When InAsO4 [Cmcm] is calculated with DFT (r2SCAN), the static dielectric constant is 9.4.
We ran rev-vdW-DF2 on CaMgSi [Pnma] and found that its lattice constant a is 7.417 Å, its lattice constant b is 4.408 Å and its lattice constant c is 8.263 Å. In the lab, it shows a = 7.475, b = 4.427, c = 8.315 Å (296 K, diffraction, on the paper's own axes).
We ran r2SCAN+rVV10 on Pb2InPuBr8 [P2/m] and found that its electron effective mass is 14.00 m_e.
When p-type carriers in KSn2(PO4)3 [R-3] is calculated with r2SCAN + spin-orbit coupling (remark: The holes are so heavy that they may hop rather than move in bands, which the calculation assumes), the Seebeck coefficient at 300 K (doping 1e+18 per cm³) is 780 μV/K, the Seebeck coefficient at 300 K (doping 1e+19 per cm³) is 581 μV/K, the Seebeck coefficient at 300 K (doping 1e+20 per cm³) is 383 μV/K and the Seebeck coefficient at 300 K (doping 1e+21 per cm³) is 182 μV/K.
When Y2(CN2)3 [R-3c] is calculated with DFT (r2SCAN), the distance to the next valence band is 0.00 eV.
When FeIr4Zn2Sn [P4/mmm] is calculated with DFT (r2SCAN), the sizes of spin moments (with spin-orbit coupling, Fe) is 3.45 μB, the sizes of spin moments (with spin-orbit coupling, Ir) is 0.27 μB and the net spin moment (with spin-orbit coupling) is 4.45 μB per formula unit.
We ran DFT (r2SCAN) on Zr5Zn [Cmmm] and found that its electrons per atom (filled shells, Zr 4d) is 3.2, its band centre from the Fermi level (filled shells, Zr 4d) is -1.35 eV, its electrons per atom (filled shells, Zn 3d) is 9.9 and its band centre from the Fermi level (filled shells, Zn 3d) is -6.81 eV.
We ran DFT (r2SCAN) on Na2SiSeO6 [R3] (+2.25% biaxial strain in the (11-20) plane) and found that its lattice constant c is 16.18 Å, its density is 3.802 g/cm³, its mean distance to the nearest neighbour is 1.887 Å, its shortest distance from Si to its first shell of neighbours is 1.775 Å, its longest distance from Si to its first shell of neighbours is 1.825 Å and its strain normal to the (11-20) plane is -1.014 %.
When K3NaRe2O9 [P63/mmc] is calculated with r2SCAN shifted to the HSE06 gap, the refractive index at 589 nm (across c) is 2.03 and the refractive index at 589 nm (along c) is 1.97.
When the point defect N_i⁰ in Sc3AgIn2 [P4/mmm] (24-atom cell, from the pure elements) is calculated with hybrid DFT (HSE06) (remark: doubtful: it includes the strain energy of another functional's geometry), the formation energy is -1.75 eV.
When BaSr2Ga [P4/mmm] is calculated with DFT (r2SCAN), the field gradient Vzz (Ba) is -7.47 ×10²¹ V/m², the field gradient's asymmetry (Ba) is 0.00, the quadrupole coupling size (Ba) is 42.6 MHz and the highest NQR line (Ba) is 21.3 MHz.
We ran r2SCAN+rVV10 shifted to the HSE06 gap on BaLaAlTe4 [P21/m] and found that its computed onset above band gap is 1.09 eV, its onset of direct absorption at 10 per μm is 2.78 eV, its direct absorption at 589 nm is 0.15 per μm and its efficiency of an ideal solar cell 0.5 μm thick by direct absorption is 8.4 %.
We ran hybrid DFT (HSE06) on Cs2MnW3O12 [R-3m] and found that its computed band gap is 2.81 eV.
When MgGeSb2 [I-42d] is calculated with HISS, the computed band gap is 1.35 eV.
We ran hybrid DFT (HSE06) on C10H8Br2CuN2 [C2/c] and found that its computed least direct gap is 2.90 eV.
When stannite-type CuMn2InSe4 [I-42m] (-1% uniaxial strain along [110]) is calculated with PBEsol+DMFT, the largest lasting moment of a d shell in the paramagnet is 4.807 μB and the largest instantaneous moment of a d shell is 4.828 μB.
We ran DFT (r2SCAN) on TiFeSi [P-62m] and found that its mean Bader charge (Ti) is 1.38 e, its mean Bader charge (Fe) is -0.33 e and its mean Bader charge (Si) is -1.05 e.
When the (010) surface of Ca2CrNbO6 [P21/c] is calculated with DFT (r2SCAN), the surface energy is 1.52 J/m2.
When Mg2Ni3Si [R-3m] is calculated with DFT (r2SCAN), the permittivity at 633 nm (ε1) is -9.9 and the permittivity at 633 nm (ε2) is 16.
We ran r2SCAN+rVV10 on ordered W0.75Mo0.25Te2 [P-6m2] and found that its electron density of states mass is 2.2 m_e, its effective density of conduction states at 300 K is 8.1e+19 per cm³, its distance to the next conduction band is 0.11 eV, its hole mass is 0.90 m_e, its hole density of states mass is 1.5 m_e and its effective density of valence states at 300 K is 4.5e+19 per cm³.
When Sr4GeTeBr2 [P2/m] is calculated with r2SCAN+rVV10, the distance to the next valence band is 0.46 eV.
When Sc2InC [R-3m] is calculated with DFT (r2SCAN), the absorption of a small sphere in water (400 to 700 nm) is 17 μm²/μm³ and the absorption of a small sphere in water (700 to 1350 nm) is 6.2 μm²/μm³.
When Mo3VS8 [P-6m2] is calculated with DFT-PBEsol, the magnetic moment is 0.05 μB/atom.
When rhombohedral BiFeO3 [R3c] is calculated with BEEF-vdW, the elastic constant C33 is 118 GPa, the elastic constant C44 is 24.5 GPa and the elastic constant C66 is 43.2 GPa. Experimentally, it has a C44 of 40 GPa (by acoustic pump-probe spectroscopy, on a single crystal).